First-principles data

orthorhombic LaTaO4 (space group Cmc21, no. 36), ε_[010] = +1%, uniaxial
functional: DFT (PBEsol)
remark: without LO-TO splitting
highest phonon wavenumber at q = 0 (without LO–TO splitting): 818 cm-1
experimental value: unstrained LaTaO4 (P21/c): highest zone-centre phonon = 832 cm⁻¹ (polycrystal, 97.5% dense, infrared reflectivity fit)

orthorhombic Y2Zn3 (space group Fdd2, no. 43)
functional: r2SCAN meta-GGA
ρλ figure of merit along the worst transport axis: 26.1 ×10⁻¹⁶ Ω m²
transport spin polarization Pt: 9 %

tetragonal VCr3Al2 (space group P4mm, no. 99)
functional: r2SCAN meta-GGA
interband imaginary permittivity ε″ at 3 eV: 19
interband imaginary permittivity ε″ at 5 eV: 9.3

o-HfO2 (space group Pca21, no. 29), H interstitial complexed with a Ta-on-Hf substitution
functional: HSE06 hybrid DFT
total magnetic moment in charge state +2: 0 μ_B
total magnetic moment in charge state 0: 0 μ_B
total magnetic moment in charge state -1: 1 μ_B
total magnetic moment in charge state -2: 0 μ_B
total magnetic moment in charge state -3: 1 μ_B

monoclinic Na2ScInSe4 (space group P2/m, no. 10)
functional: HSE06 hybrid DFT
calculated band gap: 1.48 eV

monoclinic HgNiCl5 (space group C2/c, no. 15)
functional: r²SCAN+U+rVV10 shifted to the HSE06 gap
principal refractive index at 589 nm (axis inclined 45° to c): 1.93
refractive index along the b axis at 589 nm: 2.36
index of refraction at 26° to the a-axis for a wavelength of 589 nm: 2.49

orthorhombic In2Al2NAs3 (space group Amm2, no. 38), Cd-on-In substitution (next to 2 As and 2 N), with 25% cadmium
functional: r2SCAN meta-GGA
density of states within about 0.4 eV of the Fermi energy: 0.240 states/eV per atom

tetragonal Y2RhIrB2N2 (space group P-4m2, no. 115)
functional: r2SCAN meta-GGA
electric field gradient Vzz at N: -1.11 ×10²¹ V/m²
asymmetry parameter η of the N EFG tensor: 0.28
N quadrupolar coupling constant CQ (absolute value): 0.550 MHz
highest NQR transition frequency for N: 0.451 MHz

NiSb2O6 (space group P42/mnm)
functional: r²SCAN+U
VB1–VB2 splitting in the spin channel of the VBM: 0.00 eV

AlNb7V7AsO32 (space group P1)
functional: r²SCAN+U
volume per atom: 10.5 Å³/atom

tetragonal ordered NaGa0.5Al0.5Se2 (space group I-4, no. 82)
functional: HSE06 hybrid DFT
calculated band gap: 3.23 eV

rhombohedral CrTiV2O6 (space group R3, no. 146)
functional: r²SCAN+U
net magnetic moment μ: 0.00 μB per atom

tetragonal Rb2PaI2Br4 (space group I4/mmm, no. 139)
functional: r²SCAN+rVV10
net magnetic moment μ: 0.00 μB per atom

Al2AsSb (space group Pm), Zn substituting for Al (site 1 of 6), 1 in 12
functional: r²SCAN+D4
remark: doubtful: it includes the strain energy of another functional's geometry
ΔE_sub: 0.75 eV

Sc2Te1.875Se1.125 (space group Fddd), random alloy
functional: r²SCAN+rVV10
volume per atom: 27.5 Å³/atom

triclinic Mn2F7 (space group P-1, no. 2)
functional: r²SCAN+U+rVV10
slope of Eg versus pressure: -20.9 meV/GPa
calculated bandgap volume deformation potential αV: 0.42 eV
calculated V(∂Eg^dir/∂V): 0.28 eV
normalized volume derivative of the magnetic moment, (V/M)(dM/dV): 0.03
bulk modulus B: 20.0 GPa

FeB-type HfSi (space group Pnma)
functional: r2SCAN meta-GGA
volume per atom: 16.9 Å³/atom
experimental value: volume = 16.97 Å³/atom (diffraction)

monoclinic AgMg26Se26At (space group Cm, no. 8), (010) surface plane
functional: r2SCAN meta-GGA
surface energy: 0.51 J/m²

tetragonal SrNi2Ga2 (space group I4/mmm, no. 139)
functional: r2SCAN meta-GGA
Ni quadrupolar coupling constant CQ (absolute value): 3.63 MHz
highest NQR transition frequency for Ni: 1.81 MHz
electric field gradient Vzz at Ga: 5.00 ×10²¹ V/m²
asymmetry parameter η of the Ga EFG tensor: 0.00
Ga quadrupolar coupling constant CQ (absolute value): 20.7 MHz
highest NQR transition frequency for Ga: 10.3 MHz

orthorhombic Na2YReN4 (space group I212121, no. 24)
functional: r2SCAN meta-GGA
E above hull: 38 meV atom⁻¹
cohesive energy Ec: 4.90 eV atom⁻¹
ρ_calc: 5.44 g cm⁻³
E_form (SOC): -0.768 eV atom⁻¹

Li4CuNBrCl (space group Imm2), +0.5% biaxial strain in the (010) plane
functional: GW (G₀W₀@r²SCAN)
calculated band gap: 2.18 eV

YCo2Ga (space group R-3m)
functional: r2SCAN meta-GGA
ρλ figure of merit along the worst transport axis: 21.8 ×10⁻¹⁶ Ω m²
transport spin polarization Pt: 47 %

HoWO4Cl (space group C2/m)
functional: r2SCAN meta-GGA
Frohlich constant for electrons: 3.86
electron-polaron binding energy Eb: 183 meV
polaron mass for electrons: 3.3 m_0
mean LO phonon frequency ωLO: 45 meV

NaZn2GaSe4 (space group I-42m)
functional: r²SCAN+rVV10
conduction-band effective mass: 0.17 m_0